Calculated properties

[r2SCAN meta-GGA] RuIr6Ga (P4/mmm): plasma frequency = 5.40 eV, root mean square (RMS) electron velocity on the Fermi surface = 5.39 ×10⁵ m/s, ρ0λ product = 9.70 ×10⁻¹⁶ Ω m², plasma frequency along the direction where it is lowest = 3.94 eV, largest principal value of ωp = 5.99 eV, electrical resistivity times electron mean free path (ρ·λ) for transport along the best axis = 8.02 ×10⁻¹⁶ Ω m²
[r²SCAN+D3] GdNO5H2 (P21, No. 4): atomic volume = 10 A^3/atom; vs experimental value: volume = 10.11 Å³/atom (296 K, diffraction)
[r2SCAN meta-GGA] Zn2AuCdY4 (P2/m, No. 10), 2 + 2 superlattice: mean interatomic distance between gold and its 8 nearest neighbouring atoms = 3.093 Å, mean interatomic distance between cadmium and its 8 nearest neighbouring atoms = 3.205 Å
[LDA+SOC] HgMgTe2 (P3m1, No. 156): calculated band gap = 0.0 eV
[SevenNet-l3i5 (machine-learned potential)] Al3Ga2NiSc3 (P-62m, No. 189): GH = 34.79 GPa, Young's modulus E in the Hill approximation = 92.82 GPa, elastic stiffness constant C11 = 135.5 GPa, elastic stiffness constant C12 = 72.68 GPa, elastic stiffness constant C13 = 76.41 GPa, elastic stiffness constant C33 = 118.0 GPa
[r2SCAN meta-GGA] Ga2ZnNiSc4 (R-3m, No. 166): per-atom electron population of the occupied Ga(4s) states = 1.3, centre of gravity of the occupied Ga 4s states with respect to the Fermi energy = -6.75 eV, per-atom electron population of the occupied Ga(4p) states = 2.9, centre of gravity of the occupied Ga 4p states with respect to the Fermi energy = -2.36 eV
[r²SCAN+U] ZnCoCm2O6 (R-3): per-atom electron population of the occupied Zn(3d) states = 9.9, centre of gravity of the occupied Zn 3d states with respect to the top of the valence band = -4.89 eV, per-atom electron population of the occupied Co(3d) states = 6.9, centre of gravity of the occupied Co 3d states with respect to the top of the valence band = -3.59 eV, Cm 6d orbital occupancy per atom = 1.2, ε_6d − E_VBM (Cm, occupied states) = -3.09 eV
[HSE06 hybrid DFT] alpha-MoMnO4, (001) surface, O termination above Mo, from the bulk band edges: surface ionization potential (IP) = 7.6 eV
[r2SCAN meta-GGA] AlAu6Ba (R-3m, No. 166): imaginary part of the interband dielectric function at 0.5 eV = 95, imaginary part of the interband dielectric function at 0.75 eV = 39, imaginary part of the interband dielectric function at 1 eV = 19, imaginary part of the interband dielectric function at 1.25 eV = 22, imaginary part of the interband dielectric function at 1.5 eV = 19, imaginary part of the interband dielectric function at 2 eV = 21
[r2SCAN meta-GGA] CrLaAsO (P4/nmm, No. 129): magnitude of e²qQ/h at the Cr site = 5.60 MHz, frequency of the uppermost Cr NQR line = 2.80 MHz, principal EFG component Vzz at the As site = -0.51 ×10²¹ V/m², EFG asymmetry parameter η at the As site = 0.00, magnitude of e²qQ/h at the As site = 3.83 MHz, frequency of the uppermost As NQR line = 1.91 MHz
[r²SCAN+rVV10] Sb(0001)/1L-SnO junction: energy per unit area to separate the interface into unrelaxed slabs = 0.299 J m⁻², interfacial separation d_int = 2.99 Å, work function Φ of the contact = 4.21 eV, change in vacuum level upon adsorption of the 2D material = -0.251 eV
[HSE06 hybrid DFT] Si2TeS3 (C2, No. 5), temperature: 300: HSE06 lattice thermal conductivity κ_lat in the c direction at room temperature from the phonon Boltzmann equation = 9.75 W/(m K)
[r²SCAN+rVV10] trigonal GeO2(10-10) deposited on cubic Si(110): shortest distance across the interface = 1.65 Å
[r2SCAN meta-GGA] In2Pt8Sb (P4/mmm, No. 123): nearest-neighbour bond length d(Pt–Sb) = 2.68 Å, nearest-neighbour Pt–Pt distance = 2.83 Å, nearest-neighbour bond length d(Pt–In) = 2.84 Å
[r2SCAN meta-GGA] thortveitite-type Mg2As2O7 (C2/m), neutral O vacancy, O-rich: formation energy = 2.2 eV
[PET-OMat-S (machine-learned potential)] TiIrCo4 (F-43m): lowest zone-centre optic mode frequency (negative when imaginary) = 106.2 cm-1
[r2SCAN meta-GGA] TcKCsF6 (P-31c, No. 163): magnitude of e²qQ/h at the K site = 3.30 MHz, frequency of the uppermost K NQR line = 1.65 MHz, principal EFG component Vzz at the Tc site = 0.84 ×10²¹ V/m², EFG asymmetry parameter η at the Tc site = 0.00, magnitude of e²qQ/h at the Tc site = 2.62 MHz, frequency of the uppermost Tc NQR line = 0.436 MHz
[r2SCAN meta-GGA] Ga2Mn3Ho3Si (P-62m, No. 189): principal EFG component Vzz at the Mn site = 3.06 ×10²¹ V/m², EFG asymmetry parameter η at the Mn site = 0.96, magnitude of e²qQ/h at the Mn site = 24.4 MHz, frequency of the uppermost Mn NQR line = 6.49 MHz, principal EFG component Vzz at the Ga site = 2.85 ×10²¹ V/m², EFG asymmetry parameter η at the Ga site = 0.81
[r2SCAN meta-GGA] Ru2Ca3Ge7 (Cmmm, No. 65): per-atom electron population of the occupied Ru(4d) states = 7.6, centre of gravity of the occupied Ru 4d states with respect to the Fermi energy = -2.57 eV, per-atom electron population of the occupied Ge(4s) states = 1.5, centre of gravity of the occupied Ge 4s states with respect to the Fermi energy = -8.54 eV, per-atom electron population of the occupied Ge(4p) states = 2.9, centre of gravity of the occupied Ge 4p states with respect to the Fermi energy = -3.00 eV
[HSE06+SOC] Zn0.375Cd0.625Se/Hg0.1875Zn0.1875Cd0.1875Mg0.4375S0.1875Se0.8125 on InP(001): conduction band lineup (second layer measured from the first layer) = 0.112 eV, valence band lineup (first layer measured from the second layer) = 0.287 eV, calculated band gap Eg of the first layer = 1.62 eV, calculated band gap Eg of the second layer = 2.02 eV
[HSE06 hybrid DFT] InZn2Sr (F-43m, No. 216), on the lattice of SrMg2In: calculated band gap = 0.0 eV
[r²SCAN+SOC] CaSrSi (Pnma, No. 62), electron carriers (remark: The undoped crystal's own electrons and holes change the coefficient by 10 μV/K or more up to 10¹⁹ per cm³ at 900 K, and the second set's often at heavier doping and lower temperature too. Those values hang on the gap, and on giving electrons and holes the same relaxation time. r2SCAN usually makes a gap too narrow): thermopower at room temperature for a doping level of 1e+18 cm⁻³ = -365 uV/K, thermopower at room temperature for a doping level of 1e+19 cm⁻³ = -178 uV/K, thermopower at room temperature for a doping level of 1e+20 cm⁻³ = -53 uV/K, thermopower at room temperature for a doping level of 1e+21 cm⁻³ = -43 uV/K
[r2SCAN meta-GGA] SnIn2Ni3 (P6/mmm, No. 191): electronic DOS at the Fermi energy = 0.59 per eV per atom
[r2SCAN meta-GGA] Ta2YN4 (Cmcm, No. 63), O interstitial defect: interstitial oxygen binding energy = 0.78 eV, ΔV_rel(O_i) = 10.7 Å³, change in the cell's net magnetic moment due to a single oxygen interstitial = 0.00 μ_B
[GGA-PBEsol] Sc3PtZn3Si2 (P-62m), (10-10) surface, 16.9 Å film: γ_surf = 1.7 J m⁻²
[r2SCAN meta-GGA] PdNi3Ca2P4 (P-4m2, No. 115): modulus of rigidity (G) = 52.7 GPa, Young's modulus (Y) = 139 GPa, Poisson's ratio = 0.32, theoretical density = 5.40 g/cm^3, bulk modulus of elasticity = 125 GPa, universal anisotropy index A^U = 0.18
[r2SCAN meta-GGA] Al3Pd5 (P63/mcm, No. 193), neutral Pd vacancy defect (15-fold site), 32-atom cell, Al-rich: formation energy = 0.4 eV
[r2SCAN meta-GGA] GaInAu2S4 (I-4, No. 82): formation energy from the elements = -0.4 eV atom⁻¹
[r²SCAN+rVV10] DyGdSe2I2 (Pmm2, No. 25) (remark: 4f levels left out): energy above hull (E_hull) = 4 meV atom⁻¹, theoretical density = 5.72 g/cm^3, net magnetic moment excluding Dy 4f moments = 0.00 μB per formula unit
[r2SCAN meta-GGA] Zr6BSb2 (P-62m, No. 189): plasma frequency = 2.11 eV, root mean square (RMS) electron velocity on the Fermi surface = 3.51 ×10⁵ m/s, ρ0λ product = 40.6 ×10⁻¹⁶ Ω m², plasma frequency along the direction where it is lowest = 1.14 eV, largest principal value of ωp = 3.27 eV, electrical resistivity times electron mean free path (ρ·λ) for transport along the best axis = 17.1 ×10⁻¹⁶ Ω m²
[r2SCAN meta-GGA] film of AlMo on SiO2 (remark: a learned potential made the glass): eWF = 3.957 eV, Φm of the separated electrode = 4.239 eV, work per unit area to separate the interface without relaxation = 0.764 J m⁻²
[r²SCAN+rVV10] Ge2AsS2 (C2/m): interband ε2 averaged over 800–2500 nm = 5.0